Calculated properties

| compound | space group | case | method | remark | result | observed |
|---|---|---|---|---|---|---|
| TiHfCO | No. 123 | - | r2SCAN | - | lowest zone-center optical phonon frequency (negative if imaginary) 186.3 cm-1; 300 K lattice-scattering resistivity in the basal plane 21.23 μΩ cm; phonon-limited resistivity along the c axis at room temperature 30.18 μΩ cm; electron-phonon mass enhancement parameter λ 0.791; electronic mean free path at room temperature 3.831 nm | - |
| LuRh₂Ge₂ | No. 139 | - | r2SCAN | - | ΔH_f -0.88 eV atom⁻¹ | - |
| rock salt LaTe | - | - | r2SCAN | - | bulk modulus B 58 GPa | bulk modulus = 60.6 GPa |
| KZn₄As₃ | No. 123 | - | r2SCAN | - | ρ_calc 5.01 g cm⁻³; atomisation energy per atom 2.30 eV atom⁻¹ | - |
| wurtzite AlN | P63mc | -1.2% biaxial strain in the (0001) plane | PBEsol | without LO-TO splitting | top zone-centre optical mode 724 cm-1 | AlN (F-43m): highest zone-centre phonon = 646 cm⁻¹ (film, infrared spectroscopic ellipsometry) |
| WMn₂B₂ | No. 87 | - | r2SCAN | - | maximum on-site magnetic moment 2.59 μ_B; volume magnetization μ_0M 1.07 T; magnitude of the spin polarization at the Fermi level 31 %; min(E_non-FM) − E_FM 67.5 meV per magnetic atom | - |
| wurtzite HgS | No. 186 | - | PET-OMAD-S (machine-learned potential) | without LO-TO splitting | top zone-centre optical mode 285 cm-1 | HgS (P3121): highest zone-centre phonon = 342 cm⁻¹ (Raman and infrared spectroscopy) |
| AlBN₂ | No. 115 | +3% shear, axes [001] and [100] | r2SCAN | doubtful | harmonic average of the effective mass of holes over crystal directions 1.323 m_e | - |